Calculated properties

According to r2SCAN+U+rVV10, molybdenum oxide tetrachloride (MoOCl4) (I4, #79) (no spin) has a theoretical smallest direct band-gap energy E_g,dir of 1.69 eV. According to HSE06 hybrid DFT, Cl6InSb (R3, #146) has a theoretical smallest direct band-gap energy E_g,dir of 4.20 eV. At the HSE06 hybrid DFT level, Br2Pd3S4 (C2/m, #12) shows a theoretical smallest direct band-gap energy E_g,dir of 1.54 eV. According to r2SCAN+U, Br6Cs2MnNa (C2/m, #12) has a theoretical smallest direct band-gap energy E_g,dir of 0.35 eV. According to HSE06 hybrid DFT, LiDyTi2O6 (R3) (remark: 4f levels left out) has a theoretical smallest direct band-gap energy E_g,dir of 4.83 eV. According to HSE06 hybrid DFT, KNaAl2Te4 (I-4) has a theoretical smallest direct band-gap energy E_g,dir of 2.69 eV. According to HSE06 hybrid DFT, As2Cu2O8Th5 (I4/mmm, #139) has a theoretical smallest direct band-gap energy E_g,dir of 0.38 eV. According to HSE06 hybrid DFT, AlF6LiNa2 (P2_1/c, #14) has a theoretical smallest direct band-gap energy E_g,dir of 9.93 eV. According to HSE06 hybrid DFT, TlVO2F2 (Amm2) has a theoretical smallest direct band-gap energy E_g,dir of 4.45 eV and a theoretical band gap with SOC of 3.42 eV. At the r2SCAN+rVV10 level, GePbS3 (Cc, #9) shows a theoretical smallest direct band-gap energy E_g,dir of 2.61 eV. Measurements on GePbS3 (monoclinic, P21/c) find a band gap of 2.57 eV. At the HSE06 hybrid DFT level, AsLiMn (P4/nmm, #129) shows a theoretical smallest direct band-gap energy E_g,dir of 1.82 eV. According to r2SCAN+rVV10, MnFeTe2 (Pccm) has a theoretical smallest direct band-gap energy E_g,dir of 0.48 eV. At the HSE06 hybrid DFT level, Li2MnO2 (I2_12_12_1, #24) shows a theoretical smallest direct band-gap energy E_g,dir of 3.74 eV and a calculated density of 3.29 g cm⁻³. According to HSE06 hybrid DFT, delafossite AgO2Sc (R-3m, #166) has a theoretical smallest direct band-gap energy E_g,dir of 4.16 eV, a calculated density of 5.54 g cm⁻³ and a formation energy with respect to competing phases of -28 meV per atom. According to HSE06 hybrid DFT, BaN2Si (Cmce, #64) has a theoretical smallest direct band-gap energy E_g,dir of 4.28 eV. When it is measured, the optical gap is 4.1 eV (roughly, at an unstated temperature). According to r2SCANh, GdCdAlTiO6 (Pc) has a theoretical smallest direct band-gap energy E_g,dir of 4.51 eV and a calculated density of 6.88 g cm⁻³.